Computed values

Within r2SCAN+rVV10, NiZrTe2 (Cmce) is found to have an absorptive part of the interband relative permittivity at 3 eV of 10 and an absorptive part of the interband relative permittivity at 5 eV of 8.3. Within r2SCAN+rVV10, Ba2BN2Br (R-3m) is found to have a CBM effective mass of 0.41 m_0. Within r2SCAN+rVV10, Pt2Te3 (R-3m) is found to have an atomic volume of 24.0 Å³/atom. Experiment gives Pt2Te3 (R-3m) a volume of 23.54 Å³/atom (diffraction). Within r²SCAN, TiCrP (P-62m) is found to have a wavelength of the reflectance dip of 550 nm and a reflectance at the dip minimum of 56 %.